Simulation summary

In experiments on HgTe (F-43m), the band gap is 0 eV (a semimetal, at an unstated temperature). Calculations on cinnabar-type mercuric telluride with G0W0 with spin-orbit coupling yield a calculated bandgap of 0.94 eV. With HSE06+BSE, we obtain for caesium tellurate (I$\bar{4}$2m, tetragonal) a binding energy of the lowest Q = 0 exciton of 3.054 eV and an E$_{opt}$ (first bright exciton) of 2.977 eV. Calculations on jadarite NaLiHSiB$_{3}$O$_{8}$ with optB86b-vdW yield a polycrystalline shear modulus G of 36.3 GPa, an effective isotropic Young modulus Y of 90.1 GPa, a polycrystalline Poisson's ratio ν of 0.241, a c$_{11}$ of 123 GPa, a c$_{12}$ of 30.7 GPa and a c$_{13}$ of 13.8 GPa. Calculations on LuBi$_{15}$Nb$_{16}$O$_{64}$ (P1, triclinic) with r2SCAN yield a formation enthalpy of -2.36 eV/atom. With r²SCAN with HSE06 band edges, we obtain for interstitial H in Ge2SiO6 (C2/c) (in the growth that favours it most) an E$_{f}$(q = +1, E$_{F}$ = E$_{VBM}$) of -2.29 eV, an E$_{f}$(q = 0, E$_{F}$ = E$_{VBM}$) of 2.39 eV and an E$_{f}$(q = -1, E$_{F}$ = E$_{VBM}$) of 6.53 eV. With HSE06, we obtain for Ga4GeSb2Te (I-42m) a calculated direct band gap of 0.91 eV, a calculated band gap including spin-orbit coupling of 0.69 eV and a calculated spin-orbit-corrected direct band-gap energy of 0.69 eV. Calculations on InTaO$_{4}$(010) (wolframite structure) covered by Mo(110) with r²SCAN+rVV10 yield an equilibrium interfacial distance d$_{0}$ of 1.89 angstrom. Measurements on RbF (Fm-3m) find a formation enthalpy of -557.7 kJ/mol (298 K). With r2SCAN, we obtain for rubidium fluoride (P6$_{3}$/mmc, hexagonal) a formation enthalpy of -2.83 eV/atom. With r2SCAN, we obtain for Mg$_{4}$Pd$_{5}$Sn$_{6}$ (R3m, rhombohedral) a free-carrier plasma energy without interband screening of 6.06 eV, a lowest of the three principal unscreened plasma energies of 5.38 eV, a lowest plasmon frequency of 14.16 eV, a −ε′/ε″ (633 nm) of 1.2, a total solar absorptance of an opaque surface of 27 % and a luminous transmittance of a 10 nm thick film of 44 %. Calculations on Ca$_{2}$YGaTe$_{5}$ (Cmc2$_{1}$, orthorhombic) with r²SCAN+rVV10 shifted to the HSE06 gap yield a calculated absorption onset energy minus bandgap of 0.05 eV, a threshold energy for direct absorption of 10 per micrometer of 2.59 eV, a direct optical absorption coefficient α at λ = 589 nm of 4.3 per μm and a limiting efficiency of a 0.5-micrometre-thick solar cell based on the direct absorption spectrum of 30.4 %. Calculations on Sr$_{3}$CaMnTi$_{3}$O$_{12}$ (Pma2, orthorhombic) with r²SCAN+U yield an electric field gradient V$_{zz}$ at Ca of -1.63 ×10²¹ V/m², an EFG asymmetry parameter η at the Ca site of 0.18, a magnitude of the Ca quadrupole coupling constant of 1.61 MHz, a frequency of the uppermost Ca NQR line of 0.344 MHz, an electric field gradient V$_{zz}$ at Mn of 3.31 ×10²¹ V/m² and an EFG asymmetry parameter η at the Mn site of 0.31. With HSE06 + spin-orbit coupling, we obtain for holes in pre-perovskite PbTiO3 (I4/m) a Seebeck coefficient at 300 K and a carrier concentration of 1e+18 cm⁻³ of 512 μV/K, a Seebeck coefficient at 300 K and a carrier concentration of 1e+19 cm⁻³ of 316 μV/K, a Seebeck coefficient at 300 K and a carrier concentration of 1e+20 cm⁻³ of 143 μV/K and a Seebeck coefficient at 300 K and a carrier concentration of 1e+21 cm⁻³ of 84 μV/K. With r2SCAN, we obtain for AgIn(BF4)2 (P-3) a bulk/shear modulus ratio of 3.16, a v$_{l}$ of 2.14 km s⁻¹, a transverse sound velocity of 1.01 km s⁻¹, a Debye sound velocity v$_{D}$ of 1.14 km s⁻¹, a Debye temperature of 137 K and a κ$_{ph}$,min of 0.38 W/mK. With r2SCAN, we obtain for TiTa$_{3}$Mn$_{8}$ (P3m1, trigonal) (remark: metallic, and in good metals electrons carry most of the heat) a bulk/shear modulus ratio of 0.95, a v$_{l}$ of 5.05 km s⁻¹, a transverse sound velocity of 3.34 km s⁻¹, a Debye sound velocity v$_{D}$ of 3.65 km s⁻¹, a Debye temperature of 449 K and a κ$_{ph}$,min of 1.1 W/mK. Calculations on Sr$_{2}$Bi$_{2}$Se$_{5}$ (P$\bar{3}$m1, trigonal) with AFQMC on cohesion (with the RPA's size correction) yield an atomisation energy per atom calculated with AFQMC of 3.634 eV/atom and a relative correlation contribution to the cohesive energy of 49 %. Calculations on PbMnBr$_{4}$ (P2/m, monoclinic) with SevenNet-0+D3(BJ) (machine-learned potential) (remark: without LO-TO splitting) yield a highest-frequency Γ mode without LO–TO splitting of 170 cm⁻¹. With r2SCAN, we obtain for the (110) surface of ZnBeSe2 (Pna21) (ending in ZnSe over ZnSe and, on the other side, ending in Zn over Se) an average surface formation energy of 0.44 J m-2 and an average tensile surface stress (τ$_{11}$ + τ$_{22}$)/2 of 0.2 N/m. Calculations on La$_{4}$Zn$_{2}$O (100) (Fd$\bar{3}$m, cubic) with r2SCAN (remark: on the La side of (100), next to La) yield an energy of dissociatively adsorbed H$_{2}$ with adjacent fragments, using the r²SCAN functional of -2.04 eV. Calculations on PuTe2 (P4/nmm) with r²SCAN+rVV10 yield a free-carrier plasma energy without interband screening of 4.14 eV, a lowest of the three principal unscreened plasma energies of 0.47 eV, a lowest plasmon frequency of 16.33 eV, a total solar absorptance of an opaque surface of 53 %, a luminous transmittance of a 10 nm thick film of 58 % and a spectral width of the hyperbolic regime of 0.64 eV. With r2SCAN, we obtain for Ni$_{3}$Ge$_{2}$S$_{2}$ (R$\bar{3}$m, rhombohedral) an ω$_{p}$ of 3.11 eV, a root-mean-square Fermi velocity of 2.98 ×10⁵ m/s, a ρλ of 17.4 ×10⁻¹⁶ Ω m², an ω$_{p}$,min of 2.88 eV, a plasma frequency along the direction where it is highest of 3.22 eV and a ρ$_{0λ}$ along the best axis of 16.1 ×10⁻¹⁶ Ω m². With r²SCAN+rVV10, we obtain for Tl$_{2}$Ti(BO$_{3}$)$_{2}$ (R$\bar{3}$m, rhombohedral) a formation enthalpy of -2.35 eV/atom. Calculations on Pd$_{5}$Ag$_{2}$CuAuSn$_{3}$ (Cm, monoclinic) with HSE06 yield a density of electronic states g(E) within roughly 0.4 eV on either side of the Fermi level of 0.294 states/eV per atom. With r2SCAN, we obtain for Y$_{5}$Sb$_{3}$ (P6$_{3}$/mcm, hexagonal) a calculated bandgap of 0.00 eV. Calculations on Hf$_{3}$Ru$_{5}$B$_{2}$ (P4/mbm, tetragonal) with r2SCAN yield a PDOS(E$_{F}$) of hafnium 5d orbitals per eV per atom of Hf of 0.45, a PDOS(E$_{F}$) of ruthenium 4d orbitals per eV per atom of Ru of 0.65 and a PDOS(E$_{F}$) of boron 2p orbitals per eV per atom of B of 0.20.